First-principles data

crystal  symmetry  system  functional  remark  result  experiment
MoReB  P4/mbm, No. 127  -  PBE  -  ρ 13.59 g/cm³; energy relative to competing phases 53 meV per atom; cohesive energy of the solid 7.09 eV per atom; total density of states (TDOS) at EF 0.58 per eV per atom  -
Mn2SiO4  Imma, No. 74  -  r2SCAN+U  -  ρ 4.45 g/cm³; energy relative to competing phases 43 meV per atom  Mn2SiO4 (tephroite (olivine type), Pnma): density = 4.1545 g/cm³ (298 K, X-ray density, X-ray diffraction)
Lu2SnC  P63/mmc, No. 194  -  r2SCAN, from the optical spectrum  -  ωp,intra 4.68 eV  -
CdCN2  R-3m, No. 166  P = 10 GPa  PBEsol  -  lowest Γ-point phonon frequency excluding acoustic modes (imaginary reported as negative) 239.7 cm^-1  -
Te3S  P3121, No. 152  -  r2SCAN  -  net magnetization 0.00 Bohr magnetons per atom  -
Cs2MgH4  I4/mmm  -  HSE06  -  calculated smallest direct gap 2.62 eV  -
Sb2S3  P21/m  -  HSE06  -  calculated smallest direct gap 1.48 eV; calculated Eg (with SOC) 1.30 eV  Sb2S3 (Pnma): smallest direct gap = 1.72 eV (single crystal, optical absorption), band gap = 1.62 eV
CoNiAl  F-43m, No. 216  -  SevenNet-l3i5 (machine-learned potential)  -  Hill shear modulus 29.11 GPa; VRH-averaged elastic modulus E 81.69 GPa; c11 182.4 GPa; c12 119.7 GPa; c44 27.72 GPa; VRH Poisson's ratio 0.403  -
NaLiV2O4  Amm2  -  r2SCAN+U  -  calculated bandgap energy 1.11 eV  -
InGa5As2Sb4  P1  neutral As-on-Sb antisite (site 1 of 4), 24-atom cell  PBEsol  -  calculated occupied-unoccupied gap 0.037 eV  -
Sr3PbSe2S2  I4/mmm, No. 139  -  r2SCAN  -  electron effective mass 0.24 m0  -
LiNiSn  F-43m, No. 216  -  r2SCAN  -  V/N 17.2 Å^3/atom  -
cubic CaF2  -  -  PBE  -  V/N 13.9 Å^3/atom  volume = 13.59 Å³/atom (diffraction)
S2O4Cl2  P1, No. 1  -  rev-vdW-DF2  -  V/N 19.9 Å^3/atom  -
Ba2Sr2Sb2O  I4/mmm, No. 139  -  r2SCAN  -  ρ 5.07 g/cm³; cohesive energy of the solid 4.09 eV per atom  -
K2NiF6  Fm-3m  -  r2SCAN  -  ρ 3.21 g/cm³; cohesive energy of the solid 3.79 eV per atom  -
Ti5MoCuGe  Pmm2, No. 25  -  r2SCAN  the magnetic order is undecided  net magnetization 0.00 Bohr magnetons per atom  -
spinel Lu2MgSe4  -  -  r2SCAN+rVV10  -  ρ 6.18 g/cm³; energy relative to competing phases -2 meV per atom; cohesive energy of the solid 5.03 eV per atom  -
Cs2Pu2O7  I4/mmm  -  r2SCAN  -  calculated bandgap energy 0.00 eV  -
Ru4GeSn3  R3  -  r2SCAN  doubtful: it includes the strain energy of another functional's geometry  formation energy -0.06 eV per atom  -
body-centered tetragonal In  -  +1% (110) biaxial strain  PBE  doubtful  E_strained − E_unstrained 1.178 meV per atom  -
NaFe3O5  C2/m, No. 12  -  r2SCAN  -  net magnetization 0.00 Bohr magnetons per atom  -
Nd2TiN2S2  Fmm2  -  r2SCAN  -  static k value 70.4  -
KSr3Ge4  Pmm2, No. 25  -  PBEsol  -  formation energy -0.52 eV per atom  -